Within DFT-r2SCAN, O3ScY (space group Imma, no. 74) is found to have a bulk modulus divided by modulus of rigidity of 2.18, a longitudinal sound velocity of 7.47 km/s, a speed of sound (transverse waves) of 3.99 km/s, a mean sound velocity v_m of 4.46 km/s, a Debye characteristic temperature of 571 K and a minimal lattice thermal conductivity (k_min) of 1.6 W/m·K.
Within DFT-r2SCAN, MgZn2Ga (space group P4/mmm) is found to have an intraband plasma frequency of 9.95 eV, an RMS Fermi velocity of 14.4 ×10⁵ m/s, a ρ·λ of 7.39 ×10⁻¹⁶ Ω m², a minimum plasma frequency of 9.77 eV, a largest intraband plasma frequency of 10.29 eV and a product of resistivity and electron mean free path along the most favourable axis of 6.90 ×10⁻¹⁶ Ω m².
Within the study of a defect (r²SCAN, against HSE06's band edges), the copper interstitial (Cu_i) in N2OSi2 (space group Cmc21, no. 36) is found to have a defect formation energy E_f (E_F at midgap, most favorable chemical potentials) of 2.69 eV and an interstitial formation energy at mid-gap (elemental reference) of 2.69 eV.
Within SevenNet-l3i5 (machine-learned potential), Ta3Hg (space group Pm-3n) is found to have a formation enthalpy of 0.26 eV/atom.
chalcopyrite CuGaS2 (space group I-42d) was studied in GLLB-SC, where its effective mass of electrons equals 0.18 m_0. Measurements on CuGaS2 (I-42d) find an electron mass of 0.13 m_e (phase-shift-difference).
Within DFT-r2SCAN, InLu2Ni2 (space group P4/mbm, no. 127) is found to have an In 5s electron count per atom (filled states) of 1.1, an occupied In 5s band center relative to the Fermi level of -6.12 eV, an In 5p electron count per atom (filled states) of 2.4 and an occupied In 5p band center relative to the Fermi level of -2.61 eV.
Within DFT-r2SCAN, Ti3Mo3Sb2 (space group R32) is found to have an unscreened free-carrier plasma energy ħω_p of 1.54 eV, a minimum unscreened ħω_p over polarizations of 1.48 eV, an energy of the lowest-lying plasmon of 20.30 eV, a solar absorptivity of the opaque material of 40 %, a visible light transmittance of a 10 nm film of 13 % and a hyperbolic bandwidth of 0.00 eV.
Pd4TaZn5 (space group P4/mmm, no. 123) was studied in DFT-r2SCAN, where its Ta 5d electron count per atom (filled states) equals 4.5, its occupied Ta 5d band center relative to the Fermi level equals -2.08 eV, its Pd 4d electron count per atom (filled states) equals 9.6, its occupied Pd 4d band center relative to the Fermi level equals -3.33 eV, its Zn 3d electron count per atom (filled states) equals 10 and its occupied Zn 3d band center relative to the Fermi level equals -7.45 eV.
Within SevenNet-0 (machine-learned potential), Lu2O7Si2 (space group C2/m, no. 12) is found to have an arithmetic mean of the Voigt and Reuss shear moduli of 63.86 GPa, a VRH Young's modulus of 167.6 GPa, a ν (Hill average) of 0.312, a longitudinal sound velocity v_l (polycrystalline) of 6.163 km/s, a speed of sound (shear waves, polycrystal) of 3.222 km/s and a Debye temperature (elastic) of 459.8 K. Experimentally, Lu2O7Si2 (C2/m) has a Young's modulus of 198 GPa (beta (type C), ceramic, 300 K, nanoindentation).
C6H15ClN2S (space group P-1, no. 2) was studied in r²SCAN+rVV10, where its m* of holes at 20° from the a-axis equals 18 m_0 and its hole mass 19° off the ab-plane normal equals 41 m_0.
Ba(SCN)Cl·H2O (space group Pnma, no. 62) was studied in r²SCAN+rVV10, where its effective mass of electrons equals 2.30 m_0.
Within DFT-HSE06, HfMnPtRh (space group F-43m) is found to have a total magnetic moment per atom of 1.37 μ_B/atom.
Cd2STe2Zn (space group Cm, no. 8) was studied in DFT-PBEsol (remark: without LO-TO splitting), where its ω_max(Γ) equals 293 cm^-1.
NO2SrTa (space group Ima2, no. 46) was studied in DFT-r2SCAN (remark: signs depend on the cell's orientation), where its d33 (SHG) equals -9.40 pm/V, its d31 (SHG) equals 4.89 pm/V and its d32 (SHG) equals -3.65 pm/V.
Within PBEsol+SOC, BaAuGe3 (space group I4mm) is found to have an energy of the highest-frequency phonon mode of 26 meV.
Within RPBE, a (110)-oriented surface of AgCd2GaS4 (space group Pmn21, no. 31) (remark: relaxed again to a volume 9% larger than its try's) is found to have an adsorption energy of atomic carbon at the GGA-RPBE level of 4.47 eV.
Within DFT-r2SCAN, AlAsPY (space group Cm, no. 8) (at the lattice parameters of SbAlPAs) is found to have a median energy of optical excitations of 3.301 eV.
Within DFT-r2SCAN, CCo2Ge2La2 (space group C2/m, no. 12) is found to have an occupied Ge 4s band center relative to the Fermi level of -8.80 eV, a Ge 4p electron count per atom (filled states) of 2.9, an occupied Ge 4p band center relative to the Fermi level of -2.76 eV, a C 2p electron count per atom (filled states) of 3.1 and an occupied C 2p band center relative to the Fermi level of -3.92 eV.
CaIn2Te4 (space group I4/m, no. 87) was studied in DFT-PBEsol, where its effective mass of electrons equals 0.25 m_0.
BiF8H2Na (space group P-1, no. 2) was studied in r²SCAN+rVV10, where its formation enthalpy equals -2.10 eV/atom.
A neutral missing germanium atom (v_Ge) (site 10 of 12) in ordered Sn0.125Ge0.75Si0.125 (space group Cm, no. 8) (supercell size: 48 atoms) was studied in GFN1-xTB (tight binding), where its electronic DOS in a window of about ±0.4 eV centered on the Fermi energy equals 0.212 states/eV per atom.
amorphous Ge37Se49Te14 was studied in r²SCAN+rVV10 (remark: a learned potential made the glass), where its dens. equals 4.585 g/cc, its Young modulus equals 20.392 GPa, its average atomic coordination equals 2.720, its mean bond length equals 2.446 angstrom and its formation energy per atom equals -0.137 eV/atom.
CuLa3Se7Si (space group P63, no. 173) was studied in DFT-r2SCAN, where its n (E ⊥ c) equals 2.772 and its refractive index for polarisation parallel to the c-axis equals 2.711.
Lithium on the beryllium site (Li_Be) in stannite BeCu2S4Sn (under the most favorable growth conditions for the defect) was studied in r²SCAN with HSE06 band edges (remark: further charges may be stable), where its formation energy with the Fermi level at midgap equals 0.28 eV.